Calculated properties

| compound | symmetry | case | method | volume [Å³/atom] | observed |
|---|---|---|---|---|---|
| Ba3FeO5 | Fmmm | - | r²SCAN+U | 17 | - |
| trigonal LaHfSbO6 | P312, no. 149 | - | vdW-DF-cx | 15 | - |
| trigonal Sn2PbSi | P3m1, no. 156 | - | HSE06 hybrid DFT | 32 | - |
| orthorhombic Rh6Zn5Al | Cmmm, no. 65 | - | r2SCAN meta-GGA | 13 | - |
| rhombohedral TiNi2Si3 | R3m, no. 160 | - | r2SCAN meta-GGA | 14 | - |
| LaCu2Zn10 | Fmmm | - | r2SCAN meta-GGA | 15 | - |
| orthorhombic Ni2WO4(O2) | Pbcn, no. 60 | - | r²SCAN+U | 11 | - |
| monoclinic Ti3Se5 | C2/c, no. 15 | - | r2SCAN meta-GGA | 21 | - |
| YRhNiIn | Imm2 | - | r2SCAN meta-GGA | 18 | - |
| Y2CSe | P63/mmc | - | r2SCAN meta-GGA | 20 | - |
| orthorhombic BaLaNiTe3 | Cmcm, no. 63 | - | r²SCAN+rVV10 | 33 | - |
| orthorhombic WIr5 | Cmmm, no. 65 | - | r²SCAN+SOC | 14 | - |
| rhombohedral Rb2HgGeBr6 | R-3, no. 148 | - | r²SCAN+rVV10 | 33 | - |
| monoclinic Sr2Pt2In | C2/c, no. 15 | - | r2SCAN meta-GGA | 25 | volume 24.86 Å³/atom (diffraction) |
| Zr2Mo2C3N | R-3m | - | r2SCAN meta-GGA | 12 | - |
| tetragonal ZrTi2Mo | P4/mmm, no. 123 | - | HSE06 hybrid DFT | 18 | - |
| orthorhombic RbCuMgS2 | Cmme, no. 67 | - | r²SCAN+rVV10 | 24 | - |
| monoclinic Sc5S7 | C2/m, no. 12 | - | r2SCAN meta-GGA | 19 | - |
| orthorhombic RbLi(BH4)2 | Cmc2_1, no. 36 | - | r2SCAN meta-GGA | 10 | - |
| hexagonal Co3Si | P6_3/mmc, no. 194 | ε_[0001] = +1.2%, uniaxial | GFN1-xTB (tight binding) | 11 | - |
| Co5Pt2 | C2/m | - | MACE-MPA-0 (machine-learned potential) | 12 | - |
| Pd4Au3Al | I4/mmm | - | HISS+SOC | 16 | - |
| monoclinic Sr2Zn | C2/m, no. 12 | - | r2SCAN meta-GGA | 40 | - |
| orthorhombic MoCo5 | Cmmm, no. 65 | -1.5% equibiaxial strain in (100) | MACE-MPA-0 (machine-learned potential) | 11 | - |
| NaPtPS4 | I4/mcm | at 0.5 GPa | DFT (PBEsol) | 23 | - |
| monoclinic PdPt4 | C2/m, no. 12 | - | OFR2 | 15 | - |
| MoVN2 | P-6 | - | vdW-DF2 | 10 | - |
| Ba2AlGe2 | Ibam | - | r2SCAN meta-GGA | 32 | - |
| tetragonal MgHfZn2 | P4/mmm, no. 123 | - | r2SCAN meta-GGA | 17 | - |
| Nd2CoMnO6 | P21/c | - | r²SCAN+U | 12 | - |
| FeSi2 | Cmce | - | LAK | 12 | volume 12.54 Å³/atom (diffraction) |
| orthorhombic TaW | Cmmm, no. 65 | - | r²SCAN+rVV10 | 17 | - |